Calculations on Fe5Ge2 (C2/m) (nonmagnetic calculation) with GGA-PBEsol yield an atomic volume of 11.0 Å^3/atom. With EAM (force field), we obtain for Au3Cu (Pm-3m) (-1% biaxial strain in the (110) plane) an atomic volume of 15.2 Å^3/atom. Measurements on unstrained Au3Cu (Pm-3m) find a volume of 17.07 Å³/atom (diffraction). Calculations on Ag2CdSe2SiTe2 (Fmm2) (biaxial ε∥ = -1%, (001) plane) with r²SCAN yield an atomic volume of 28.4 Å^3/atom. Calculations on CuNb2S4 (P3m1) with r2SCAN+rVV10 yield an atomic volume of 17.8 Å^3/atom. Calculations on RuTa2 (C2/m) (uniaxial [100] strain of -2.4%) with r²SCAN yield an atomic volume of 16.4 Å^3/atom. With r²SCAN, we obtain for Fe11Si5 (Pm-3m) an atomic volume of 10.6 Å^3/atom. With r2SCAN+SOC, we obtain for mercury(II) oxide (HgO) (P6_3mc) an atomic volume of 17.3 Å^3/atom. Experimentally, HgO (Imm2) has a volume of 16.13 Å³/atom (diffraction). With HSE, we obtain for LiGaS2 (I-42d) an atomic volume of 20.0 Å^3/atom. Experiment gives LiGaS2 (Pna21) a volume of 19.90 Å³/atom (diffraction). Calculations on Al2GaN3 (P-3m1) (under 6 GPa pressure) with MS-PBEl yield an atomic volume of 8.6 Å^3/atom. With PET-MAD-S 1.6 (machine-learned potential), we obtain for AlPtSi (F-43m) an atomic volume of 16.4 Å^3/atom. Calculations on BrClIn2 (P4/mmm) (SL with (m, n) = (1, 1)) with HSE yield an atomic volume of 35.8 Å^3/atom. With r2SCAN+D3(BJ)-ATM, we obtain for zirconium molybdate (ZrMo2O8) (Pmn2_1) an atomic volume of 18.0 Å^3/atom. Experiment gives ZrMo2O8 (Pmn21) a volume of 17.87 Å³/atom (diffraction). Calculations on AuCaSiZn2 (I4mm) with optB88-vdW yield an atomic volume of 19.1 Å^3/atom. With r²SCAN, we obtain for Cu3Te2S (Cmcm) an atomic volume of 21.5 Å^3/atom. With r²SCAN, we obtain for lutetium tantalate (LuTaO4) (P2/c) an atomic volume of 11.9 Å^3/atom. As measured, it has a volume of 11.92 Å³/atom (diffraction). With r²SCAN, we obtain for CrMg2Rh9 (P4/mmm) an atomic volume of 14.0 Å^3/atom. Calculations on NaLi2CrO4 (I-42m) with PET-OMat-S (machine-learned potential) yield an atomic volume of 11.8 Å^3/atom. With HSE, we obtain for Li2NiO2 (P-3m1) an atomic volume of 8.3 Å^3/atom. As measured, Li2NiO2 (Immm) has a volume of 9.39 Å³/atom (diffraction). Calculations on Rh2SiTi (I4/mmm) with r²SCAN yield an atomic volume of 13.6 Å^3/atom. Calculations on N4OTi5 (I4/m) with r²SCAN yield an atomic volume of 9.6 Å^3/atom. Calculations on C2Mg2TaTi3 (P3m1) with HISS+SOC yield an atomic volume of 15.2 Å^3/atom. With r²SCAN, we obtain for Cd3MgS4 (R3m) (biaxial ε∥ = -4.5%, (10-10) plane) an atomic volume of 23.7 Å^3/atom. Calculations on Ag4SiGeS6 (Cm) with r²SCAN yield an atomic volume of 21.7 Å^3/atom. With r2SCAN+D3(BJ), we obtain for C4H6N2Te2Ge (Pmmn) (at 1 GPa) an atomic volume of 14.8 Å^3/atom.